Calculated properties

G0W0 from PBE run on potassium tantalum oxide (KTaO3) [Pm-3m, No. 221], based on the r2SCAN crystal structure finished: theoretical E_gap = 3.7 eV; vs expt.: band gap 3.6 eV (perovskite)
r2SCAN with HSE06 band edges run on ZnO [P63mc], Li on Zn's site, site 2a at 0 0 0, in the growth that favours it most (remark: further charges may be stable) finished: midgap formation energy = 0.81 eV
r2SCAN run on Ni-Pt-Zn compound NiPt12Zn3 [P4/mmm, No. 123] finished: formation enthalpy = -0.3 eV per atom
r2SCAN run on Ba-Mg-Au compound Ba3MgAu5 [P-62m, No. 189] finished: formation enthalpy = -0.8 eV per atom
HSE06 run on potassium sodium osmium oxide (K2Na3OsO6) [C2/m, No. 12] finished: largest sphere-integrated Os moment magnitude = 0.42 μB
HSE06 run on Li4Co3OF11 [P1] finished: largest sphere-integrated Co moment magnitude = 3.14 μB, largest sphere-integrated O moment magnitude = 0.19 μB, largest sphere-integrated F moment magnitude = 0.13 μB
r2SCAN run on Hf4Bi2SbP [P-3m1] finished: interband ε_2 at 0.5 eV = 58, interband ε_2 at 0.75 eV = 43, interband ε_2 at 1 eV = 32, interband ε_2 at 1.25 eV = 27, interband ε_2 at 1.5 eV = 24, interband ε_2 at 2 eV = 15
r2SCAN run on nickel rhodium silicide (Ni3RhSi4) [Pm, No. 6] finished: bulk modulus = 189 GPa
MS1 run on CSi9 [I-4, No. 82] finished: V/N = 18 Å3/atom
r2SCAN run on Ca-Pt-Ga-Sn compound Ca2Pt4Ga3Sn [P-4m2, No. 115] finished: DOS at E_F with SOC = 0.45 per eV per atom
r2SCAN+SOC run on Bi4As2S3 [P-3m1], holes (remark: The undoped crystal's own electrons and holes change the coefficient by 10 μV/K or more up to 10¹⁹ per cm³ at 300 K, up to 10²⁰ at 600 K and up to 10²⁰ at 900 K, and the second set's often at heavier doping and lower temperature too. Those values hang on the gap, and on giving electrons and holes the same relaxation time. r2SCAN usually makes a gap too narrow. HSE06 gives these bands a gap of 0.10 eV) finished: thermoelectric power at 600 K and a carrier density of 1e+19 cm⁻³ = 70 μV K⁻¹, thermoelectric power at 600 K and a carrier density of 1e+20 cm⁻³ = 193 μV K⁻¹, thermoelectric power at 600 K and a carrier density of 1e+21 cm⁻³ = 116 μV K⁻¹
r2SCAN run on brannerite-type CuV2O6 [C2/m], (110) surface, ending in O over O and V finished: magnetization integrated within the sphere around each topmost Cu atom = 0.64 μB
r2SCAN run on WIrZn [P4/nmm] finished: C11 = 468 GPa, C12 = 97.5 GPa, C13 = 154 GPa, C33 = 250 GPa, C44 = 101 GPa, C66 = 88.0 GPa
r2SCAN run on nickel zirconium sulfide (NiZr2S4) [Cm, No. 8], T = 300 K finished: third- to second-order force ratio F_3/F_2 in percent at classical thermal displacements = 18, % of heat-carrying phonon scattering from 4ph processes = 4, wave-like tunneling share of κ_L in percent = 1
r2SCAN+rVV10 run on RbCmTe4 [P4/nbm, No. 125] finished: formation enthalpy = -1.1 eV per atom
r2SCAN+rVV10 run on Ag2CdSiTe4 [I-4] finished: theoretical E_gap = 1.0 eV
r2SCAN run on Y-Pd-Ga compound Y4Pd12Ga [Im-3m, No. 229] finished: yttrium 4d occupation number per atom = 1.9, E_F-referenced center of mass of the occupied Y 4d partial DOS = -3.11 eV, palladium 4d occupation number per atom = 9.3, E_F-referenced center of mass of the occupied Pd 4d partial DOS = -3.20 eV, gallium 4s occupation number per atom = 1.1, E_F-referenced center of mass of the occupied Ga 4s partial DOS = -7.58 eV
r2SCAN+SOC run on Ag3AsSe4 [I-42m, No. 121], p-type carriers (remark: The undoped crystal's own electrons and holes change the coefficient by 10 μV/K or more up to 10¹⁹ per cm³ at 300 K, up to 10²⁰ at 600 K and up to 10²⁰ at 900 K, and the second set's often at heavier doping and lower temperature too. Those values, of which some even have their sign reversed, hang on the gap, and on giving electrons and holes the same relaxation time. r2SCAN usually makes a gap too narrow. HSE06 gives these bands a gap of 0.56 eV) finished: thermoelectric power at 900 K and a carrier density of 1e+18 cm⁻³ = -43 μV K⁻¹, thermoelectric power at 900 K and a carrier density of 1e+19 cm⁻³ = -17 μV K⁻¹, thermoelectric power at 900 K and a carrier density of 1e+20 cm⁻³ = 197 μV K⁻¹, thermoelectric power at 900 K and a carrier density of 1e+21 cm⁻³ = 185 μV K⁻¹
r2SCAN+U run on yttrium copper oxide (Y2Cu2O5) [Pnma, No. 62] finished: formation enthalpy = -2.5 eV per atom; vs expt.: Y2Cu2O5 (Pna21): formation enthalpy -2210 kJ/mol (powder, 298.15 K)
r2SCAN+rVV10 with HSE06 band edges run on ordered Mg0.25Cd0.25Zn0.5Te [I-42m, No. 121], Zn vacancy (remark: further charges may be stable) finished: number of unpaired electrons in the +2 charge state = 0.00, number of unpaired electrons in the 0 charge state = 0.00, number of unpaired electrons in the -1 charge state = 1, number of unpaired electrons in the -2 charge state = 0.00
r2SCAN+U run on Yb2CoRuO6 [P-1] finished: electric field gradient V_zz at Co = 9.33 ×10²¹ V/m², quadrupole asymmetry parameter for cobalt = 0.71, unsigned quadrupole coupling constant (QCC) of Co = 94.7 MHz, highest nuclear quadrupole resonance frequency of cobalt = 19.2 MHz, electric field gradient V_zz at Ru = -2.47 ×10²¹ V/m², quadrupole asymmetry parameter for ruthenium = 0.90
DSH run on LuScSe2O6F2 [Pm] finished: theoretical E_g^dir = 7.223 eV
Boltzmann equation in PET-MAD, on a structure that the potential relaxed and DFT didn't run on WSi4O11 [I4, No. 79], temperature: 300 finished: isotropic average of the lattice thermal conductivity κ_l at 300 K from MLP-based BTE calculations = 1.69 W m⁻¹ K⁻¹, lattice contribution to the thermal conductivity at 300 K, maximum over all directions (Boltzmann transport, machine-learnt potential) = 1.91 W m⁻¹ K⁻¹, Boltzmann-transport lattice thermal conductivity κ_l along the poorest-conducting direction at 300 K from a machine-learned force field = 1.58 W m⁻¹ K⁻¹, max/min LTC anisotropy at 300 K (MLIP-BTE) = 1.21, isotopically pure mean κ_L at 300 K (MLIP, BTE) = 1.69 W m⁻¹ K⁻¹, mean relative phonon linewidth at 300 K (BTE, machine-learning potential) = 4.28 %
r2SCAN run on barium lanthanum manganese nitride (BaLa2MnN4) [Cmcm, No. 63] finished: Ba 5d partial density of states at the Fermi level per eV per Ba atom = 0.038, La 5d partial density of states at the Fermi level per eV per La atom = 0.089, La 4f partial density of states at the Fermi level per eV per La atom = 0.022, Mn 3d partial density of states at the Fermi level per eV per Mn atom = 0.29, N 2p partial density of states at the Fermi level per eV per N atom = 0.090